Calculated properties

1. rhombohedral HgSnBi2 (#166): the relaxation of a second structure type (r2SCAN+rVV10) DFT band gap in the chalcopyrite structure 0.00 eV
2. amorphous AlDyO3 gate dielectric on GaN: r2SCAN with hybrid band edges (remark: a learned potential made the glass; this method failed a lab check: barrier for electrons; 4f levels left out) ΔEc (barrier for electrons) 1.73 eV
3. trigonal LaCeCu2Ge2 (#164): r2SCAN meta-GGA PDOS(EF) of lanthanum 5d orbitals per eV per atom of La 0.41, PDOS(EF) of lanthanum 4f orbitals per eV per atom of La 0.021, PDOS(EF) of cerium 5d orbitals per eV per atom of Ce 0.33, PDOS(EF) of cerium 4f orbitals per eV per atom of Ce 0.23, PDOS(EF) of copper 3d orbitals per eV per atom of Cu 0.047, PDOS(EF) of germanium 4s orbitals per eV per atom of Ge 0.003
4. delafossite AgAlO2 (#166), chromium on the silver site, 14.3% Cr substitution: DD-r2SCANH calculated widest band gap in the vicinity of the Fermi level 1.762 eV, calculated energy separation between the highest filled and lowest empty states 1.762 eV, net spin magnetisation per cell 5 μ_B, largest atomic spin magnetic moment 3.535 μ_B; vs experiment: undoped AgAlO2 (3-layer polytype, R-3m): band gap 3.2 eV (powder, diffuse reflectance)